| formula | space group | system | theory | remark | result | experimental value |
|---|---|---|---|---|---|---|
| KScSSe | P3m1, no. 156 | - | r²SCAN | - | lowest ω_opt(Γ) (< 0 if imaginary) 81.71 1/cm | - |
| Rb2TiF8 | C2/m, no. 12 | - | HSE | - | calculated minimum direct band gap 5.52 eV; calculated band-gap energy (incl. SOC) 5.49 eV | - |
| NiPd3 | P6_3/mmc, no. 194 | - | r²SCAN | - | Pd–Pd nearest-neighbor distance 2.68 Å; minimum Ni–Pd interatomic distance 2.70 Å | - |
| RaHI | P4/nmm | - | r2SCAN+rVV10 | - | mean Bader charge on radium atoms 1.50 e; mean Bader charge on hydrogen atoms -0.73 e; mean Bader charge on iodine atoms -0.77 e | - |
| CrSbSe3 (chromium antimony triselenide) | P2_1/m, no. 11 | - | r2SCAN with spin–orbit coupling | - | orbital magnetic moment of antimony with spins along [2 0 −1] -0.001 Bohr magnetons; orbital magnetic moment of antimony with spins along [101] -0.003 Bohr magnetons | - |
| LiYCoF6 | P4_2nm, no. 102 | - | r2SCAN+U | - | energy separation between the spin-up and spin-down valence band maxima 0.87 eV; fully spin-polarised energy range at the bottom of the conduction band 1.16 eV | - |
| YTaCo4B4 | P4/mmm, no. 123 | - | r²SCAN | - | elastic stiffness C11 405 GPa; elastic stiffness C12 133 GPa; elastic stiffness C13 119 GPa; elastic stiffness C33 295 GPa; elastic stiffness C44 156 GPa; elastic stiffness C66 197 GPa | - |
| NbRh2 | Cmcm, no. 63 | - | SevenNet-0 (machine-learned potential) | - | Voigt–Reuss–Hill shear modulus 41.24 GPa; aggregate Young's modulus Y (VRH) 115.8 GPa; Poisson's ratio (Hill) 0.404; longitudinal acoustic velocity (polycrystalline average) 4.889 km/s; shear sound speed (polycrystalline) 1.961 km/s; Θ_D (elastic) 265.7 K | - |
| zincblende cadmium(II) telluride | F-43m, no. 216 | +1% uniaxial strain along [001] | PBEsol+D3(BJ) | - | mean atomic volume 33.0 A^3/atom | unstrained CdTe (F-43m): volume = 34.01 Å³/atom (diffraction) |
| Ca6Te5 | C2/m, no. 12 | - | r2SCAN+rVV10 | - | hull distance 68 meV atom⁻¹; atomisation energy per atom 4.03 eV per atom; ρ 3.93 g/cm^3; E_form (SOC) -1.675 eV per atom | - |
| AgMnCr4Se8 | F-43m, no. 216 | - | r²SCAN | - | magnetic moment at the Ag site -0.09 Bohr magnetons; magnetic moment at the Mn site 4.16 Bohr magnetons; magnetic moment at the Cr site 2.97 Bohr magnetons | - |
| BaIn4Ga3 | P4/mmm, no. 123 | - | r²SCAN | - | electron occupation of the 5p subshell per barium atom 5.9; barium 5p band centre (filled states only, Fermi level at zero) -14.32 eV; electron occupation of the 5s subshell per indium atom 1.1; indium 5s band centre (filled states only, Fermi level at zero) -5.53 eV; electron occupation of the 5p subshell per indium atom 1.9; indium 5p band centre (filled states only, Fermi level at zero) -3.68 eV | - |
| Ra2NiTe3O12 | R-3m, no. 166 | - | r2SCAN+U | - | valence-band separation E_v1 − E_v2 within the VBM spin channel 0.00 eV | - |
| NbOBr2 (niobium oxydibromide) | C2, no. 5 | - | r2SCAN+rVV10 | - | electron effective mass along the b axis 0.48 m₀; effective electron mass at 3° to the c direction 1.3 m₀; m_n* at 3° to the bc-plane normal 11 m₀ | - |
| MgLaPd2Al(100) | P4/nmm, no. 129 | 12.8 Å film | HSE | doubtful: it includes the strain energy of another functional's geometry | surface energy γ 1.03 J/m^2 | - |
| ordered CdTe0.5Se0.5 | P-4m2, no. 115 | free carriers (electrons) | HSE06 with spin–orbit coupling | - | Seebeck coefficient (1e+18 cm⁻³ doping, 600 K) -298 uV/K; Seebeck coefficient (1e+19 cm⁻³ doping, 600 K) -128 uV/K | - |
| Rb2HgO2 | I4/mmm, no. 139 | - | GGA-PBEsol | - | lowest ω_opt(Γ) (< 0 if imaginary) 60.70 1/cm; lattice thermal conductivity at room temperature, averaged over x, y and z 1.838 W/(m·K); 300 K lattice thermal conductivity (LTC) transverse to the c axis 1.486 W/(m·K); c-axis phonon thermal conductivity κ_ph at room temperature 2.543 W/(m·K); directionally averaged lattice thermal conductivity at room temperature without isotope scattering 1.845 W/(m·K) | - |
| BaP10 | Cmc21 | Si on P's site, site 4a at 0 0.41 0.22 | DD-RSH-CAM | further charges may be stable | charge-state transition level (+/0) referenced to the VBM 0.80 eV; charge-state transition level (+/0) under the CBM 1.24 eV; charge-state transition level (0/-) referenced to the VBM 0.96 eV; charge-state transition level (0/-) under the CBM 1.07 eV | - |
| epsilon-bismuth sesquioxide | Pccn, no. 56 | Sn_Bi defect, in the growth that favours it most | r2SCAN with HSE06 band edges | - | defect formation energy ΔH_D,q (q = 0, E_F = E_V) 1.92 eV; defect formation energy ΔH_D,q (q = -1, E_F = E_V) 3.53 eV | - |
| Ca2Pt2Au | C2/c | - | r²SCAN | - | mean atomic volume 21.3 A^3/atom | - |
| KTlCuBr6 | P1, no. 1 | - | r2SCAN+rVV10 shifted to the HSE06 gap | - | long-wavelength refractive index 2.00; ε_inf 3.99; refractive index at 589 nm 2.16; birefringence Δn at long wavelengths 0.217; birefringence Δn at 589 nm 0.352; direct absorption edge (α = 1 μm⁻¹) 2.31 eV | - |
| Ba3Zn4Al2 | C2/m, no. 12 | - | r²SCAN | - | λ at the reflectance dip 490 nm; reflectance at the dip 44 % | - |
| CuTlO2 | R-3m, no. 166 | - | MACE-MPA-0 (machine-learned potential) | - | lowest ω_opt(Γ) (< 0 if imaginary) 92.28 1/cm | - |
| Ca3Al3NbSi2O14 | P321 | F on O's site, site 2d at 1/3 2/3 0.78 | HSE | further charges may be stable | charge-state transition level (+/0) referenced to the VBM 4.74 eV; charge-state transition level (+/0) under the CBM 0.85 eV | - |